Calculated properties

Task: estimate the r2SCAN+rVV10 result for InCe$_{3}$Rb$_{3}$Se$_{8}$ (R$\bar{3}$m).
Answer: convex hull distance ΔE$_{hull}$ 62 meV/atom, atomisation energy per atom 4.35 eV atom⁻¹, electronic density of states at the Fermi level N(E$_{F}$) 0.95 per eV per atom, unenhanced Sommerfeld coefficient γ 33.6 mJ/(mol K²) and ρ 4.73 g/cm³

Q: What does a learned potential, harmonic, at constant volume, without any electrons' part, on a structure that the potential relaxed and DFT didn't give for Pb$_{3}$PtBa (I4mm) (element: Ba)?
A: The constant-volume heat capacity C$_{V}$ at 298 K (MLIP, harmonic approximation) is 123.0 J/(mol K).

Task: estimate the DFT (PBEsol) result for TaNi2 (Immm).
Answer: lowest optical phonon frequency at Γ (imaginary shown as negative) 176.5 1/cm, orientation-averaged linear thermal expansion coefficient α$_{L}$(300 K) 8.139 ppm/K, linear thermal expansivity normal to the c-axis at room temperature 7.738 ppm/K, CTE ∥ c at room temperature 8.942 ppm/K, average Grüneisen parameter at room temperature 1.850 and C$_{P}$(T = 300 K) 72.60 J/(mol K)

Q: What does r2SCAN meta-GGA give for CaLaRhAu (Amm2)?
A: The convex hull distance ΔE$_{hull}$ is 54 meV/atom, the atomisation energy per atom is 4.50 eV atom⁻¹, the electronic density of states at the Fermi level N(E$_{F}$) is 0.53 per eV per atom, the unenhanced Sommerfeld coefficient γ is 5.00 mJ/(mol K²), the ρ is 8.13 g/cm³ and the formation energy per atom including spin-orbit coupling is -0.785 eV atom⁻¹.

Q: What does r2SCAN, harmonic give for SnInAu$_{2}$Li$_{4}$ (P$\bar{4}$m2)?
A: The edge wavenumber ratio ν$_{high}$/ν$_{low}$ for the first gap in the r2SCAN lattice vibration spectrum (1 in the absence of a gap) is 1.16, the vibrational zero-point energy at the r²SCAN level is 35.4 meV/atom and the phonon entropy at 298 K calculated with r2SCAN is 276.0 J/(mol K).

Q: What does r2SCAN+rVV10 give for KSb$_{2}$ (C2/m)?
A: The S$_{vib}$(50 K) is 27.9 J/(mol K), the S$_{vib}$(100 K) is 64.5 J/(mol K), the S$_{vib}$(200 K) is 111.3 J/(mol K), the S$_{vib}$(298 K) is 140.4 J/(mol K), the S$_{vib}$(600 K) is 192.0 J/(mol K) and the S$_{vib}$(1000 K) is 230.1 J/(mol K).

Task: estimate the r2SCAN meta-GGA result for ZnCdS$_{2}$ (Pna2$_{1}$).
Answer: constant-volume heat capacity at 50 K 29.6 J/(mol K), constant-volume heat capacity at 100 K 56.0 J/(mol K), constant-volume heat capacity at 200 K 82.8 J/(mol K), constant-volume heat capacity at 298 K 91.2 J/(mol K), constant-volume heat capacity at 600 K 97.6 J/(mol K) and constant-volume heat capacity at 1000 K 98.8 J/(mol K)

Task: estimate the r2SCAN meta-GGA result for VCrMnGe (F-43m).
Answer: convex hull distance ΔE$_{hull}$ 77 meV/atom, atomisation energy per atom 3.97 eV atom⁻¹, electronic density of states at the Fermi level N(E$_{F}$) 0.51 per eV per atom, unenhanced Sommerfeld coefficient γ 4.80 mJ/(mol K²) and ρ 7.74 g/cm³

Task: estimate the r2SCAN meta-GGA result for PdKF$_{6}$ (R$\bar{3}$m).
Answer: convex hull distance ΔE$_{hull}$ 0.0 meV/atom, atomisation energy per atom 3.06 eV atom⁻¹, electronic density of states at the Fermi level N(E$_{F}$) 0.48 per eV per atom, unenhanced Sommerfeld coefficient γ 9.04 mJ/(mol K²) and ρ 3.72 g/cm³

Task: estimate the r2SCAN+DMFT at 600 K with a fixed double counting, paramagnetic result for CrB$_{2}$ (P6$_{3}$/mmc) (double counting: fixed, bands: r2scan, kelvin: 600).
Answer: PM-state E$_{gap}$ (DMFT) 0.0 eV, DMFT mass enhancement 1.24, γ per formula unit (DMFT) 3.0 mJ/(mol K²), DMFT long-time local moment along one axis in the paramagnetic state, maximum over sites 0.17 μB and maximum instantaneous local moment along a single axis (DMFT) 1.85 μB
In the lab, CrB2 (P6/mmm) shows a band gap of 0 eV (a metal, no gap) and a Sommerfeld coefficient of 12.99 mJ/(mol K²) (at a low temperature, from the heat capacity, on a single crystal).

Task: estimate the PBEsol+DMFT result for Pt$_{3}$TiS$_{3}$Te$_{4}$Se (Cm) (+0.8% biaxial strain parallel to (100)).
Answer: electronic specific heat coefficient 6.24 mJ/(mol K²)

Task: estimate the r2SCAN+U result for MnMg$_{2}$F$_{6}$ (P$\bar{3}$1m).
Answer: S$_{vib}$(50 K) 8.1 J/(mol K), S$_{vib}$(100 K) 38.7 J/(mol K), S$_{vib}$(200 K) 117.9 J/(mol K), S$_{vib}$(298 K) 185.4 J/(mol K), S$_{vib}$(600 K) 326.7 J/(mol K) and S$_{vib}$(1000 K) 438.3 J/(mol K)

Q: What does r2SCAN meta-GGA give for FeMo$_{2}$B$_{2}$ (P4/mbm)?
A: The convex hull distance ΔE$_{hull}$ is 0.0 meV/atom, the atomisation energy per atom is 6.11 eV atom⁻¹, the electronic density of states at the Fermi level N(E$_{F}$) is 0.38 per eV per atom, the unenhanced Sommerfeld coefficient γ is 4.50 mJ/(mol K²) and the ρ is 8.50 g/cm³.
Measurements on it find a density of 8.441 g/cm³.

Q: What does r2SCAN meta-GGA give for Ca$_{2}$SrO$_{3}$ (P$\bar{3}$m1)?
A: The S$_{vib}$(50 K) is 4.8 J/(mol K), the S$_{vib}$(100 K) is 28.2 J/(mol K), the S$_{vib}$(200 K) is 87.0 J/(mol K), the S$_{vib}$(298 K) is 135.0 J/(mol K), the S$_{vib}$(600 K) is 231.0 J/(mol K) and the S$_{vib}$(1000 K) is 306.0 J/(mol K).

Q: What does r2SCAN+rVV10 give for amorphous silver-germanium-tellurium (21 at.% Ag, 44 at.% Ge and 35 at.% Te) (remark: a learned potential made the glass)?
A: The vibrational entropy at 300 K is 5.41 k_B per atom and the zero point energy E$_{ZP}$ is 21.5 meV/atom.

Q: What does r2SCAN meta-GGA give for Zr$_{3}$GeN (Cmcm)?
A: The convex hull distance ΔE$_{hull}$ is 0.0 meV/atom, the atomisation energy per atom is 6.45 eV atom⁻¹, the electronic density of states at the Fermi level N(E$_{F}$) is 0.44 per eV per atom, the unenhanced Sommerfeld coefficient γ is 5.15 mJ/(mol K²) and the ρ is 7.09 g/cm³.

Q: What does r2SCAN meta-GGA give for WNa$_{3}$KO$_{5}$ (C2/m)?
A: The S$_{vib}$(50 K) is 19 J/(mol K), the S$_{vib}$(100 K) is 66 J/(mol K), the S$_{vib}$(200 K) is 160 J/(mol K), the S$_{vib}$(298 K) is 234 J/(mol K), the S$_{vib}$(600 K) is 387 J/(mol K) and the S$_{vib}$(1000 K) is 510 J/(mol K).

Q: What does r2SCAN+rVV10 give for amorphous Al-doped SiO$_{2}$ (17 cation % Al) (remark: a learned potential made the glass)?
A: The vibrational entropy at 300 K is 1.70 k_B per atom and the zero point energy E$_{ZP}$ is 103 meV/atom.

Task: estimate the r2SCAN meta-GGA result for AlAu$_{2}$ (Pnma).
Answer: constant-volume heat capacity at 50 K 36.0 J/(mol K), constant-volume heat capacity at 100 K 55.8 J/(mol K), constant-volume heat capacity at 200 K 68.4 J/(mol K), constant-volume heat capacity at 298 K 71.7 J/(mol K), constant-volume heat capacity at 600 K 74.1 J/(mol K) and constant-volume heat capacity at 1000 K 74.4 J/(mol K)

Q: What does PBEsol+DMFT give for RhPtSi (F-43m)?
A: The electronic specific heat coefficient is 2.385 mJ/(mol K²).

Task: estimate the r2SCAN, harmonic, at constant volume result for ZrMgN$_{2}$ (P3m1).
Answer: C$_{V}$(298 K) from r2SCAN harmonic phonons 74.4 J/(mol K)

Task: estimate the r2SCAN meta-GGA result for Ru$_{2}$V$_{2}$Ge (R$\bar{3}$m).
Answer: convex hull distance ΔE$_{hull}$ 6 meV/atom, atomisation energy per atom 5.58 eV atom⁻¹, electronic density of states at the Fermi level N(E$_{F}$) 0.44 per eV per atom, unenhanced Sommerfeld coefficient γ 5.25 mJ/(mol K²) and ρ 9.44 g/cm³

Task: estimate the r2SCAN meta-GGA result for berlinite (AlPO4) (P3121).
Answer: S$_{vib}$(50 K) 7.2 J/(mol K), S$_{vib}$(100 K) 24.0 J/(mol K), S$_{vib}$(200 K) 58.2 J/(mol K), S$_{vib}$(298 K) 89.4 J/(mol K), S$_{vib}$(600 K) 165.6 J/(mol K) and S$_{vib}$(1000 K) 233.4 J/(mol K)
In experiments on it, the standard entropy is 90.79 J/(mol K) (berlinite, single crystal, 298 K).

Task: estimate the PET-OMAD-S (machine-learned potential) result for B2 TiRu.
Answer: orientation-averaged linear thermal expansion coefficient α$_{L}$(300 K) 7.743 ppm/K, average Grüneisen parameter at room temperature 1.785, C$_{P}$(T = 300 K) 46.14 J/(mol K) and third-law entropy at 298.15 K 53.42 J/(mol K)

Q: What does r2SCAN meta-GGA give for Rh2CuZn8 (Immm)?
A: The convex hull distance ΔE$_{hull}$ is 86 meV/atom, the atomisation energy per atom is 2.64 eV atom⁻¹, the electronic density of states at the Fermi level N(E$_{F}$) is 0.31 per eV per atom, the unenhanced Sommerfeld coefficient γ is 8.0 mJ/(mol K²) and the ρ is 8.66 g/cm³.

Task: estimate the r2SCAN meta-GGA result for Ti$_{2}$Sc$_{2}$Sb$_{2}$N (I4/mmm).
Answer: convex hull distance ΔE$_{hull}$ 83 meV/atom, atomisation energy per atom 5.08 eV atom⁻¹, electronic density of states at the Fermi level N(E$_{F}$) 0.48 per eV per atom, unenhanced Sommerfeld coefficient γ 7.98 mJ/(mol K²), ρ 5.73 g/cm³ and formation energy per atom including spin-orbit coupling -1.182 eV atom⁻¹

Q: What does r2SCAN+U give for Lu2Co(SO4)2(TeO3)2 (P-1)?
A: The S$_{vib}$(50 K) is 42 J/(mol K), the S$_{vib}$(100 K) is 130 J/(mol K), the S$_{vib}$(200 K) is 294 J/(mol K), the S$_{vib}$(298 K) is 428 J/(mol K), the S$_{vib}$(600 K) is 722 J/(mol K) and the S$_{vib}$(1000 K) is 970 J/(mol K).

Task: estimate the r2SCAN meta-GGA result for ThCd2 (P6/mmm).
Answer: convex hull distance ΔE$_{hull}$ 0.0 meV/atom, atomisation energy per atom 2.91 eV atom⁻¹, electronic density of states at the Fermi level N(E$_{F}$) 0.74 per eV per atom, unenhanced Sommerfeld coefficient γ 5.19 mJ/(mol K²), ρ 9.95 g/cm³ and formation energy per atom including spin-orbit coupling -0.212 eV atom⁻¹

Task: estimate the r2SCAN+rVV10 result for PbIBr (Pnma).
Answer: S$_{vib}$(50 K) 41.1 J/(mol K), S$_{vib}$(100 K) 83.1 J/(mol K), S$_{vib}$(200 K) 132.0 J/(mol K), S$_{vib}$(298 K) 161.1 J/(mol K), S$_{vib}$(600 K) 213.3 J/(mol K) and S$_{vib}$(1000 K) 251.4 J/(mol K)

Task: estimate the r2SCAN meta-GGA result for GaCoGe (F$\bar{4}$3m).
Answer: lowest optical phonon frequency at Γ (imaginary shown as negative) 179.0 1/cm, orientation-averaged linear thermal expansion coefficient α$_{L}$(300 K) 12.93 ppm/K, average Grüneisen parameter at room temperature 1.992, C$_{P}$(T = 300 K) 73.59 J/(mol K) and third-law entropy at 298.15 K 102.09 J/(mol K)

Q: What does r2SCAN meta-GGA give for Mg2PdSn2 (C2/m)?
A: The convex hull distance ΔE$_{hull}$ is 71 meV/atom, the atomisation energy per atom is 3.15 eV atom⁻¹, the electronic density of states at the Fermi level N(E$_{F}$) is 0.33 per eV per atom, the unenhanced Sommerfeld coefficient γ is 3.85 mJ/(mol K²), the ρ is 5.91 g/cm³ and the formation energy per atom including spin-orbit coupling is -0.336 eV atom⁻¹.

Q: What does r2SCAN meta-GGA give for LaCo8P5 (Pmmn)?
A: The convex hull distance ΔE$_{hull}$ is 13 meV/atom, the atomisation energy per atom is 4.83 eV atom⁻¹, the electronic density of states at the Fermi level N(E$_{F}$) is 0.41 per eV per atom, the unenhanced Sommerfeld coefficient γ is 13.4 mJ/(mol K²) and the ρ is 7.41 g/cm³.